Calculated properties

Formula	Space group	Case	Theory	Remark	Result	experiment
In2AuPtSr	P4/nmm	-	DFT (r2SCAN)	-	states at the Fermi level per eV per atom of its element (Sr 4d) 0.53; states at the Fermi level per eV per atom of its element (Pt 5d) 0.22; states at the Fermi level per eV per atom of its element (Au 5d) 0.080; states at the Fermi level per eV per atom of its element (In 5s) 0.059; states at the Fermi level per eV per atom of its element (In 5p) 0.57	-
H2ClI	Cm	-	r2SCAN+rVV10	-	quadrupole coupling size (Cl) 56.2 MHz; highest NQR line (Cl) 28.2 MHz	-
SnCuPd2	P4/mmm	under 2 GPa pressure	optB88-vdW	without LO-TO splitting	highest zone-center phonon 188 cm⁻¹	-
GaS (gallium(II) sulfide)	R-3m	[1-100], [0001] shear strain component = +3.38%	PBEsol on HSE06 bands with spin–orbit coupling	doubtful	electron mobility at 300 K (mean over directions) 77.45 cm²/(V s); hole mobility at 300 K (mean over directions) 68.18 cm²/(V s)	unstrained GaS (P63/mmc): electron mobility 12 cm²/(V s) (Hall mobility), hole mobility 80 cm²/(V s) (295 K)
Sn3GaAg12	P4/mmm	-	DFT (r2SCAN)	-	elastic constant (C11) 107 GPa; elastic constant (C12) 80.3 GPa; elastic constant (C13) 82.7 GPa; elastic constant (C33) 106 GPa; elastic constant (C44) 30.7 GPa; elastic constant (C66) 30.3 GPa	-
SrBa2Ge2	C2/c	-	DFT (r2SCAN)	-	magnetic moment 0.00 μB per atom	-
NiMnTa	Imma	-	DFT (r2SCAN)	metallic, and in good metals electrons carry most of the heat	bulk over shear modulus 1.59; longitudinal sound speed 5.29 km/s; transverse sound speed 3.09 km/s; mean sound speed 3.43 km/s; Debye temperature 430 K; minimum lattice thermal conductivity 1.1 W/(m K)	-
SnGeS3	P21/c	S-on-Sn antisite	hybrid DFT (HSE06)	further charges may be stable	transition level above valence band (+2/0) 0.20 eV; transition level below conduction band (+2/0) 1.97 eV	-
UTl3Cl6	P21/c	-	r2SCAN+U	-	calculated band gap 1.76 eV	-
perovskite bismuth indate	Pna21	-	DFT (r2SCAN)	signs depend on the cell's orientation	electrons' part of the Pockels coefficient (r33) 1.45 pm/V; electrons' part of the Pockels coefficient (r13) 0.24 pm/V; electrons' part of the Pockels coefficient (r51) 0.26 pm/V; electrons' part of the Pockels coefficient (r23) 0.03 pm/V; electrons' part of the Pockels coefficient (r42) 0.03 pm/V	-
Bi4O5Br2	P21	-	hybrid DFT (HSE06)	-	calculated band gap 3.68 eV	Bi4O5Br2 (monoclinic, P21): band gap 2.27 eV (powder, nanostructure, UV-Vis diffuse reflectance)
P-4m2 InGaSb2(100) [zincblende (110)] on P-6c2 BaTiSi3O9(0001)	-	-	r2SCAN+rVV10	-	shortest distance across 1.83 Å; interface dipole -0.141 eV	-
In3BiS4	Cc	conduction electrons	HSE06 with spin–orbit coupling	-	Seebeck coefficient at 300 K (doping 1e+18 per cm³) -340 μV/K; Seebeck coefficient at 300 K (doping 1e+19 per cm³) -155 μV/K; Seebeck coefficient at 300 K (doping 1e+20 per cm³) -43 μV/K	-
PtTeCl2	P-1	two-dimensional structure, N = 4 layers	rVV10	-	surface electron affinity 5.94 eV	-
Ti3NbIr2	Pmmm	-	DFT (r2SCAN)	-	bulk modulus 201 GPa	-
TaNbRh2	P4/mmm	-	DFT (r2SCAN)	-	states at the Fermi level per eV per atom of its element (Ta 5d) 0.85; states at the Fermi level per eV per atom of its element (Nb 4d) 1.00; states at the Fermi level per eV per atom of its element (Rh 4d) 0.40	-